Calculations on monoclinic In2NpBr4Cl2 (C2/m) with r²SCAN+rVV10 shifted to the HSE06 gap yield a theoretical onset above band gap of 0.18 eV, an onset of direct absorption at 10 per μm of 3.91 eV, a direct absorption at 589 nm of 0.00 per μm and an efficiency of an ideal solar cell 0.5 μm thick by direct absorption of 10.2 %.

Calculations on a H interstitial in tetragonal Hg4BeSe5 (I-4) (in the growth that favours it most) with r²SCAN+rVV10 with HSE06 band edges yield a formation energy with Fermi level at valence band top (charge +1) of 0.66 eV and a formation energy with Fermi level at valence band top (charge 0) of 1.27 eV.

With r²SCAN, we obtain for monoclinic Na2LaNpO6 (P21/c) an electrons per atom (filled shells, Np 5f) of 3.5, a band centre from the valence band top (filled shells, Np 5f) of -1.87 eV, an electrons per atom (filled shells, O 2p) of 4.6 and a band centre from the valence band top (filled shells, O 2p) of -1.75 eV.

Calculations on tetragonal Ni5Cu4 (I4/mmm) with WC (remark: doubtful: it includes the strain energy of another functional's geometry) yield a formation energy of 0.05 eV/atom.

Calculations on monoclinic LiHoO2 (P21/c) with r²SCAN yield a vibrational free energy (50 K) of 62 meV/atom, a vibrational free energy (100 K) of 61 meV/atom, a vibrational free energy (200 K) of 51 meV/atom, a vibrational free energy (298 K) of 34 meV/atom, a vibrational free energy (600 K) of -54 meV/atom and a vibrational free energy (1000 K) of -228 meV/atom.

With HSE, we obtain for tetragonal BAl4As4Sb (I-4m2) (+3% shear strain between [100] and [001]) a lowest optical phonon at the zone centre (negative if imaginary) of 60.76 cm⁻¹.

Calculations on monoclinic SrZnTaN3 (Cc) with r²SCAN yield an electronic permittivity by r2SCAN of 5.57.

When Se (P21/c) is measured, the volume is 30.13 Å³/atom (diffraction). With HSE06+D3(BJ), we obtain for tetragonal Se (P42/mnm) (remark: doubtful: the k-mesh, or the interpolation on it, may be too coarse) a volume of 23.3 Å³/atom.